Computed values

With r2SCAN+U, we obtain for SrV2F6 (space group P-31m) (temp. 300 K) an intragranular κ_lat along the a axis (grain size 100 nm) of 2.9 W/(m K), a κ_L along b in a single 100 nm grain of 2.9 W/(m K) and an intragranular κ_lat along the c axis (grain size 100 nm) of 3.1 W/(m K).
Calculations on SbSO (space group I4/mmm) with LDA yield an atomic volume of 16.9 Å³/atom.
With r2SCAN, we obtain for MnPtZn2 (space group Pmmn) a mass per unit volume of 11.14 g cm⁻³, a ΔE vs. competing phases of -39 meV atom⁻¹, a cohesive energy of 3.46 eV per atom and a Fermi-level density of states of 0.28 per eV per atom.
Calculations on Ta3N5 (110) [Cmcm] with an AlGa3N4 (010) [Cm] [wurtzite (11-20)] overlayer with r2SCAN+rVV10 with HSE06 band edges yield a VBO (AlGa3N4 relative to Ta3N5) of -0.07 eV and a CBO (AlGa3N4 relative to Ta3N5) of 1.42 eV.
Calculations on a substitutional nitrogen impurity at the tellurium site (NTe) in Ag2InGaTe4 (space group I-4) (growth conditions giving the lowest defect formation energy) with r2SCAN+rVV10 with HSE06 band edges yield a formation energy (E_F = E_g/2) of 2.75 eV.
Calculations on Ir2Ni (space group P-3m1) ((11-20) plane strained biaxially by +1.5%, remaining dimensions unchanged) with HSE06 yield a calculated energy band gap of 0.00 eV.
With r2SCAN+rVV10, we obtain for SrB2Cl8 (space group C2/c) a calculated energy band gap of 5.99 eV.
Calculations on Mn3Co2PtNi2 (space group Fmm2) ((001) biaxial strain, ε = -1.2%) with HSEsol yield a calculated energy band gap of 0.00 eV.
Calculations on Hf3ZnN (space group Cmcm) with r2SCAN yield a zinc electric field gradient (V_zz) of 6.46 ×10²¹ V/m², a (V_xx − V_yy)/V_zz at the Zn site of 0.62, an unsigned quadrupole coupling constant (QCC) of Zn of 19.1 MHz, a frequency of the uppermost Zn NQR line of 5.37 MHz, a nitrogen electric field gradient (V_zz) of 0.43 ×10²¹ V/m² and a (V_xx − V_yy)/V_zz at the N site of 0.69.
Calculations on electrons in LiNbF6 (space group R-3) with r2SCAN+SOC (remark: The electrons are so heavy that they may hop rather than move in bands, which the calculation assumes) yield a Seebeck coefficient at 600 K and a carrier concentration of 1e+18 cm⁻³ of -901 μV K⁻¹, a Seebeck coefficient at 600 K and a carrier concentration of 1e+19 cm⁻³ of -703 μV K⁻¹, a Seebeck coefficient at 600 K and a carrier concentration of 1e+20 cm⁻³ of -504 μV K⁻¹ and a Seebeck coefficient at 600 K and a carrier concentration of 1e+21 cm⁻³ of -305 μV K⁻¹.
Calculations on InAl2As2P (space group Pm) with r2SCAN yield a lowest zone-centre optic mode frequency (negative when imaginary) of 56.26 cm^-1.
With PBEsol, we obtain for PbSnSTe (space group P21/m) an E_f of -0.41 eV per atom.
Calculations on Y6RhZn5 (space group Cmmm) with r2SCAN yield an abs. cross section per particle volume (small sphere in water, 400–700 nm) of 18 μm²/μm³ and an abs. cross section per particle volume (small sphere in water, 700–1350 nm) of 7.6 μm²/μm³.
With r2SCAN+U+rVV10, we obtain for Cs3RbCr2Br9 (space group P-3m1) a hole effective mass in the ab plane of 1.4 m_e and a hole effective mass along the c axis of 1.9 m_e.
Calculations on Hf3Cu4Sn4 (space group I-42m) with r2SCAN yield a hafnium 5d density of states at the Fermi energy per eV per hafnium atom of 0.066, a copper 3d density of states at the Fermi energy per eV per copper atom of 0.007, a tin 5s density of states at the Fermi energy per eV per tin atom of 0.001 and a tin 5p density of states at the Fermi energy per eV per tin atom of 0.032.
With r2SCAN+U, we obtain for CrVO3 (space group R3c) a total magnetic moment per atom of 0.00 μB per atom.
Calculations on Mg6Pd2Sn (space group Immm) with r2SCAN yield a R(450 nm) of 68 %, a R(550 nm) of 73 %, a R(633 nm) of 74 % and a R(650 nm) of 74 %.
Calculations on α-Li3AlF6 with r2SCAN with HSE06 band edges (remark: only lower bounds) yield a p-type Fermi-level pinning energy relative to the valence band maximum of 1.06 eV.
Calculations on CaAgTeF (space group P4/nmm) (+1% uniaxial strain along [001], other dimensions held) with PET-MAD-S 1.6 (machine-learned potential) yield a strain energy per atom of 0.512 meV atom⁻¹ and a stress along the uniaxial loading direction (positive for tension) of 0.754 GPa.
Calculations on LaCoTcO6 (space group P312) with r2SCAN+U yield an E_above_hull of 79 meV atom⁻¹ and a mass per unit volume of 5.74 g cm⁻³.
Calculations on FeNiCo16 (space group C2/m) with HSE06 (remark: doubtful: it includes the strain energy of another functional's geometry) yield an E_f of -0.19 eV per atom.
Calculations on Sr3Ga2As4 (space group C2/c) with r2SCAN+rVV10 yield a lattice thermal conductivity along the most conductive direction at 300 K (BTE, r2SCAN) of 2.00 W/(m K).
Calculations on Hf2Sn (space group Pnma) with r2SCAN yield a Drude plasma energy ħΩ_p of 2.20 eV, a root-mean-square Fermi velocity of 2.52 ×10⁵ m/s, a product of electrical resistivity ρ and carrier mean free path λ of 27.7 ×10⁻¹⁶ Ω m², a lowest plasma frequency ω_p of 1.87 eV, a largest intraband plasma frequency of 2.52 eV and a product of bulk resistivity and mean free path (ρ_0λ) along the optimal axis of 22.1 ×10⁻¹⁶ Ω m².
With r2SCAN+SOC, we obtain for conduction-band electrons in GaTaO4 (space group C2/m) a maximum power factor per unit relaxation time (PF/τ) at 300 K of 6.8 ×10¹⁰ W/(m K² s), a maximum power factor per unit relaxation time (PF/τ) at 600 K of 16 ×10¹⁰ W/(m K² s) and a maximum power factor per unit relaxation time (PF/τ) at 900 K of 25 ×10¹⁰ W/(m K² s).
With r2SCAN with HSE06 band edges, we obtain for MnSi in contact with Ga2AsP (110) (remark: this method failed a lab check: a barrier's change between two contacts on one III–V crystal; this method failed a lab check: a barrier's change between two nitrides or other such compounds on Si or Ge) an electron injection barrier of 1.01 eV and a hole injection barrier of 0.80 eV.
Calculations on IrPTe (space group P21/c) with r2SCAN shifted to the HSE06 gap yield a refractive index n (λ → ∞) of 3.88, an ε_∞ of 15.1, an optical constant n at 589 nm of 4.96, a long-wavelength Δn of 0.173, a Δn(589 nm) of 0.654 and an E_onset (direct absorption, α = 1/μm) of 1.93 eV.
Calculations on a substitutional silicon impurity at the phosphorus site (SiP) in In3AsP2 (space group Cc) (Wyck. 4a, frac. coords. 0.38 0.25 0.63, most defect-favoring growth limit) with r2SCAN+rVV10 with HSE06 band edges yield a formation energy at the VBM for charge state 0 of 1.41 eV and a formation energy at the VBM for charge state -1 of 1.44 eV.
Calculations on KCrSn2Br8 (space group P-1) with r2SCAN+U+rVV10 yield a shortest Cr–Br distance of 2.50 Å, a shortest Sn–Br distance of 2.76 Å and a shortest K–Br distance of 3.25 Å.
Calculations on Ag3AsS4 (space group Pmn21) with r2SCAN yield an atomic volume of 22.6 Å³/atom. Measurements on it find a volume of 22.33 Å³/atom (diffraction).
Calculations on Tl3TbBi2Te6 (space group C2/m) with r2SCAN+rVV10 yield an effective mass m_n* for electrons 12° away from [10−1] of 0.11 m_e, an electron effective mass m_e* along the b direction of 0.48 m_e and an effective mass m_n* for electrons 16° away from [101] of 0.67 m_e.
Calculations on NbC6 (space group P6/mmm) (double counting: fixed, bands: pbesol, kelvin: 600) with PBEsol+DMFT at 600 K with a fixed double counting yield a spectral weight on magnetic ions normalised to the total at the poorer edge of the DMFT energy gap, assigned 0 if there is no gap or a broad band sets it of 0.00 %.
Calculations on InVO4 (space group C2/m) with r2SCAN yield a mass per unit volume of 5.10 g cm⁻³, a ΔE vs. competing phases of 135 meV atom⁻¹ and a cohesive energy of 5.20 eV per atom. Experiment gives InVO4 (phase not stated) a density of 4.61 g/cm³ (crystalline phase).